## SrMg2P2O8 (space group P-3)
DFT-r2SCAN results
remark: without LO-TO splitting
top optical phonon: 1192 cm-1

## intermetallic CoPt8 (space group I4/mmm), +1.5% isotropic strain within the (001) plane
DFT-r2SCAN results
remark: without LO-TO splitting
top optical phonon: 181 cm-1

## Sr2RhSbO6 (space group P21/c)
DFT-r2SCAN results
remark: without LO-TO splitting
top optical phonon: 718 cm-1

## nickel tantalate (NiTa2O6) (space group P42/mnm)
PBEsol+U results
remark: without LO-TO splitting
top optical phonon: 871 cm-1

## C4F6 (space group R-3m), +3% biaxial strain in the (0001) plane, other dimensions held
HSE06+D3 results
remark: without LO-TO splitting
top optical phonon: 2441 cm-1

## CdHg2ZnTe4 (space group Pmm2)
PBEsol+D3 results
remark: without LO-TO splitting
top optical phonon: 190 cm-1

## cesium rubidium calcium arsenide (CsRbCa2As2) (space group P4mm)
DFT-PBEsol results
remark: without LO-TO splitting
top optical phonon: 220 cm-1

## Sn3GeS2Se6 (space group P3m1), +1.6% isotropic strain within the (0001) plane
rVV10 results
remark: without LO-TO splitting
top optical phonon: 282 cm-1

## SrZn3(CO3)4 (space group R32)
DFT-r2SCAN results
remark: has imaginary modes; without LO-TO splitting
top optical phonon: 1505 cm-1

## strontium calcium gold silicide (Sr2CaAu3Si6) (space group C2/m)
DFT-r2SCAN results
remark: without LO-TO splitting
top optical phonon: 321 cm-1

## W2CoAl3 (space group R-3m)
SevenNet-l3i5 (machine-learned potential) results
remark: without LO-TO splitting
top optical phonon: 563 cm-1

## Ca2AlSbO6 (space group Fm-3m)
MACE-MPA-0 (machine-learned potential) results
remark: without LO-TO splitting
top optical phonon: 821 cm-1

## zero-dimensional perovskite Cs4PbBr6 (space group R-3c)
rev-vdW-DF2 results
remark: without LO-TO splitting
top optical phonon: 121 cm-1
lab value: Cs4PbBr6 (R-3c): highest zone-centre phonon 126 cm⁻¹ (film, Raman spectroscopy)

## intermetallic ScLa2Ga3 (space group P4/mmm)
vdW-DF3-opt1 results
remark: without LO-TO splitting
top optical phonon: 188 cm-1

## Pr3SbO7 (space group Cmcm)
DFT-r2SCAN results
remark: has imaginary modes; without LO-TO splitting
top optical phonon: 741 cm-1

## sodium scandium gallium nitride (Na3Sc3Ga2N6) (space group P-6)
SevenNet-l3i5 (machine-learned potential) results
remark: without LO-TO splitting
top optical phonon: 592 cm-1

## VIr2Zn (space group P4/mmm), +2% biaxial strain in the (001) plane
DFT-HSE06 results
remark: without LO-TO splitting
top optical phonon: 294 cm-1

## intermetallic ScZrRuPt (space group F-43m)
SOGGA results
remark: without LO-TO splitting
top optical phonon: 252 cm-1

## TaNbO2N2 (space group C2/m)
DFT-r2SCAN results
remark: without LO-TO splitting
top optical phonon: 953 cm-1

## rock-salt yttrium(III) nitride, (110) in-plane biaxial strain of +1.6%, no out-of-plane cell relaxation
DFT-r2SCAN results
remark: without LO-TO splitting
top optical phonon: 192 cm-1

## intermetallic MgPtCuPb (space group F-43m)
DFT-HSE06 results
remark: without LO-TO splitting
top optical phonon: 217 cm-1

## radium cadmium arsenide (RaCd2As2) (space group P-3m1)
DFT-PBEsol results
remark: without LO-TO splitting
top optical phonon: 162 cm-1

## sodium indium yttrium iodide (Na2InYI6) (space group R3)
DFT-r2SCAN results
remark: without LO-TO splitting
top optical phonon: 162 cm-1

## AlNbMo4 (space group P-3m1)
DFT-r2SCAN results
remark: without LO-TO splitting
top optical phonon: 380 cm-1

## Sr(OH)2·H2O (space group Pmc21)
r2SCAN+rVV10 results
remark: without LO-TO splitting
top optical phonon: 3776 cm-1

## NiRhAsO6 (space group P-31c)
r2SCAN+U results
remark: without LO-TO splitting
top optical phonon: 686 cm-1

## CGe4Si (space group P3m1)
MACE-MPA-0 (machine-learned potential) results
remark: without LO-TO splitting
top optical phonon: 507 cm-1

## magnesium cobalt vanadium oxide (Mg2CoV2O8) (space group Cmce)
r2SCAN+U results
remark: without LO-TO splitting
top optical phonon: 904 cm-1

## strontium aluminum oxide (SrAlO3) (space group Pm-3m), +3% [110]/[001] shear strain
CHGNet 0.3.0 (machine-learned potential) results
remark: without LO-TO splitting
top optical phonon: 557 cm-1

## silver zinc vanadium oxide (AgZnVO4) (space group I-4), +0.8% isotropic strain within the (100) plane
DFT-HSE06 results
remark: without LO-TO splitting
top optical phonon: 888 cm-1

## SbAsF8 (space group P21/m)
r2SCAN+rVV10 results
remark: has imaginary modes; without LO-TO splitting
top optical phonon: 715 cm-1

## PtCu8 (space group I4/mmm)
EAM (force field) results
remark: without LO-TO splitting
top optical phonon: 251 cm-1